Within DFT (r2SCAN), Ba2Cu3Au (Fmmm) is found to have a volume per atom of 25.6 Å³/atom.
ScVSi (P4/nmm) was studied in DFT (r2SCAN), where its J_s equals 0.14 T and its spin polarisation at the Fermi level equals 27 %.
Within DFT-PBEsol, trigonal Rh₅Co (P3̄m1, no. 164) is found to have a mean density of states in a window of roughly ±0.2 eV centred on E_F of 1.279 states/eV per atom, a spin polarisation near the Fermi level of -6.78 %, a maximum local spin moment of 1.674 μ_B, a uniaxial magnetocrystalline anisotropy constant K_u (positive for easy axis) of 0.180 MJ/m³, an orbital magnetic moment of the most magnetic element of 0.095 μ_B and a Hill shear modulus of 163.2 GPa.
Within r2SCAN+U, monoclinic Cs₄CeF₇ (C2/m, no. 12) is found to have a conduction-band density-of-states effective mass of 9.1 m₀, an effective density of states at the conduction band edge at 300 K of 6.9e+20 cm⁻³, an E(next same-spin CB) − E(lowest CB) of 0.08 eV, an energy separation to the opposite-spin conduction band minimum of 0.01 eV, a hole density-of-states effective mass of 21 m₀ and a N_v at 300 K of 2.5e+21 cm⁻³.
tetragonal ZrRuPdGa (I4̄m2, no. 119) was studied in DFT (r2SCAN), where its Zr 4d contribution to N(E_F) in states per eV per Zr atom equals 0.33, its Ru 4d contribution to N(E_F) in states per eV per Ru atom equals 0.28, its Pd 4d contribution to N(E_F) in states per eV per Pd atom equals 0.13, its Ga 4s contribution to N(E_F) in states per eV per Ga atom equals 0.016 and its Ga 4p contribution to N(E_F) in states per eV per Ga atom equals 0.23.
orthorhombic SrS₂ (Immm, no. 71) was studied in DFT (r2SCAN), where its theoretical bandgap energy equals 0.94 eV. As measured, SrS2 (C2/c) has a band gap of 2.47 eV (nanostructure, diffuse reflectance).
Within r2SCAN+rVV10, P4/mmm TiAl(101) on I41md TaP(001), fit 3 is found to have a shortest interfacial contact distance of 2.58 Å and a work function difference (TiAl minus TaP) of -0.0621 eV.
Within PBEsol+DMFT, manganese at the indium position (Mn(In)) (site 2 of 2) in InSb-IV (Cmcm, no. 63) (1 in every 12 substituted) is found to have a largest lasting magnetic moment of any d shell in the paramagnetic regime of 4.117 μ_B and a largest instantaneous d-shell moment m_inst of 4.196 μ_B.
Within HSE06+SOC, tetragonal Ba₈Bi₄H₂O (I4/mmm, no. 139) is found to have a carrier concentration n = p in the undoped material at 300 K of 4.7e+14 cm⁻³, a carrier concentration n = p in the undoped material at 600 K of 1.3e+17 cm⁻³ and a carrier concentration n = p in the undoped material at 900 K of 1.4e+18 cm⁻³.
La9In3O2 (P-3m1) was studied in DFT (r2SCAN), where its ρ_calc equals 6.70 g/cm^3, its energy relative to competing phases equals 59 meV/atom, its cohesive energy equals 4.64 eV atom⁻¹ and its DOS at E_F equals 0.69 per eV per atom.
wurtzite GeSi was studied in r2SCAN+SOC (remark: The undoped crystal's own electrons and holes change the coefficient by 10 μV/K or more up to 10¹⁸ per cm³ at 600 K and up to 10¹⁹ at 900 K, and the second set's often at heavier doping and lower temperature too. Those values, of which some even have their sign reversed, hang on the gap, and on giving electrons and holes the same relaxation time. r2SCAN usually makes a gap too narrow. HSE06 gives these bands a gap of 0.91 eV), where its thermoelectric power of the undoped crystal parallel to the a axis at 600 K equals -237 uV/K, its thermoelectric power of the undoped crystal parallel to the a axis at 900 K equals -205 uV/K, its intrinsic Seebeck coefficient along the c axis at 600 K equals -166 uV/K and its intrinsic Seebeck coefficient along the c axis at 900 K equals -115 uV/K.
orthorhombic LaNi₂Ga₂ (Fddd, no. 70) was studied in DFT (r2SCAN), where its ħω_p equals 3.36 eV, its Fermi-surface rms average of v_F equals 3.33 ×10⁵ m/s, its electrical resistivity times electron MFP equals 15.6 ×10⁻¹⁶ Ω m², its minimum unscreened plasma frequency equals 2.85 eV, its maximum plasma energy ħω_p equals 3.99 eV and its ρλ along the most favorable axis equals 12.0 ×10⁻¹⁶ Ω m².